According to r²SCAN, Sr₂LaIrO₆ [R-3] has a pressure shift rate of the highest-frequency vibrational mode of 6.5 cm-1/GPa, a mode Grüneisen parameter of the highest-frequency phonon of 1.13, a lowest Grüneisen parameter among modes from 50 cm-1 upward of 0.01 and a K of 128 GPa.

According to r2SCAN+rVV10, ordered GeSe₀.₇₅S₀.₂₅ [P-1] has a pressure shift rate of the highest-frequency vibrational mode of 0.6 cm-1/GPa, a mode Grüneisen parameter of the highest-frequency phonon of 0.06, a lowest Grüneisen parameter among modes from 50 cm-1 upward of -0.26 and a K of 26 GPa.

At the r²SCAN level, NbCuGa₂ [P4/mmm] shows a pressure shift rate of the highest-frequency vibrational mode of 3.3 cm-1/GPa, a mode Grüneisen parameter of the highest-frequency phonon of 1.94, a lowest Grüneisen parameter among modes from 50 cm-1 upward of 1.6 and a K of 151 GPa.

At the r²SCAN level, fergusonite YNbO4 [C2/c] shows a pressure shift rate of the highest-frequency vibrational mode of 2.8 cm-1/GPa, a mode Grüneisen parameter of the highest-frequency phonon of 0.51, a lowest Grüneisen parameter among modes from 50 cm-1 upward of -0.84 and a K of 148 GPa.

According to r2SCAN+rVV10, ordered CdTe₀.₇₅Se₀.₂₅ [P-43m] has a pressure shift rate of the highest-frequency vibrational mode of 7.6 cm-1/GPa, a mode Grüneisen parameter of the highest-frequency phonon of 2.10, a lowest Grüneisen parameter among modes from 50 cm-1 upward of 1.1 and a K of 45 GPa.

According to r²SCAN, cubic SrRuO₃ has a pressure shift rate of the highest-frequency vibrational mode of 8.6 cm-1/GPa, a mode Grüneisen parameter of the highest-frequency phonon of 2.64 and a K of 176 GPa. In the lab, SrRuO3 (Pnma) shows a bulk modulus of 171.5 GPa (polycrystal, speeds of sound).

According to r²SCAN, delafossite CuAlO₂ [R-3m] has a pressure shift rate of the highest-frequency vibrational mode of 4.7 cm-1/GPa, a mode Grüneisen parameter of the highest-frequency phonon of 1.09, a lowest Grüneisen parameter among modes from 50 cm-1 upward of -0.5 and a K of 181 GPa. Experimentally, CuAlO2 (R-3m) has a bulk modulus of 200 GPa (high-pressure X-ray diffraction).

At the r²SCAN level, Mg₃MoO₆ [R3] shows a pressure shift rate of the highest-frequency vibrational mode of 3.8 cm-1/GPa, a mode Grüneisen parameter of the highest-frequency phonon of 0.72, a lowest Grüneisen parameter among modes from 50 cm-1 upward of 0.72 and a K of 150 GPa.

According to r2SCAN+U, inverse trirutile Cr₂TeO₆ has a pressure shift rate of the highest-frequency vibrational mode of 5.3 cm-1/GPa, a mode Grüneisen parameter of the highest-frequency phonon of 1.48, a lowest Grüneisen parameter among modes from 50 cm-1 upward of -5.4 and a K of 220 GPa.

At the r²SCAN level, Ca₂Ge₇O₁₆ [P-4b2] shows a pressure shift rate of the highest-frequency vibrational mode of 2.8 cm-1/GPa, a mode Grüneisen parameter of the highest-frequency phonon of 0.39, a lowest Grüneisen parameter among modes from 50 cm-1 upward of -1.9 and a K of 124 GPa.

According to r²SCAN, InAlN2 [Pmc21] has a pressure shift rate of the highest-frequency vibrational mode of 5.6 cm-1/GPa, a mode Grüneisen parameter of the highest-frequency phonon of 1.34, a lowest Grüneisen parameter among modes from 50 cm-1 upward of -0.5 and a K of 173 GPa.

At the r²SCAN level, LaNbO4 [I41/a] shows a pressure shift rate of the highest-frequency vibrational mode of 2.1 cm-1/GPa, a mode Grüneisen parameter of the highest-frequency phonon of 0.31, a lowest Grüneisen parameter among modes from 50 cm-1 upward of -2.2 and a K of 117 GPa. Experiment gives LaNbO4 (C2/c) a bulk modulus of 111 GPa.

According to r²SCAN, DyRh₄B₄ [P4₂/nmc] has a pressure shift rate of the highest-frequency vibrational mode of 6.1 cm-1/GPa, a mode Grüneisen parameter of the highest-frequency phonon of 1.97, a lowest Grüneisen parameter among modes from 50 cm-1 upward of -0.1 and a K of 245 GPa.

According to r2SCAN+rVV10, Ag₆TaVS₈ [P-4m2] has a pressure shift rate of the highest-frequency vibrational mode of -2.3 cm-1/GPa, a mode Grüneisen parameter of the highest-frequency phonon of -0.15, a lowest Grüneisen parameter among modes from 50 cm-1 upward of -0.22 and a K of 27 GPa.

According to r²SCAN, TmHg [Pm-3m] has a pressure shift rate of the highest-frequency vibrational mode of 2.9 cm-1/GPa, a mode Grüneisen parameter of the highest-frequency phonon of 2.80, a lowest Grüneisen parameter among modes from 50 cm-1 upward of 2.8 and a K of 80 GPa.

At the r²SCAN level, B2 ScZn [Pm-3m] shows a pressure shift rate of the highest-frequency vibrational mode of 4.4 cm-1/GPa, a mode Grüneisen parameter of the highest-frequency phonon of 1.76, a lowest Grüneisen parameter among modes from 50 cm-1 upward of 1.76 and a K of 82 GPa.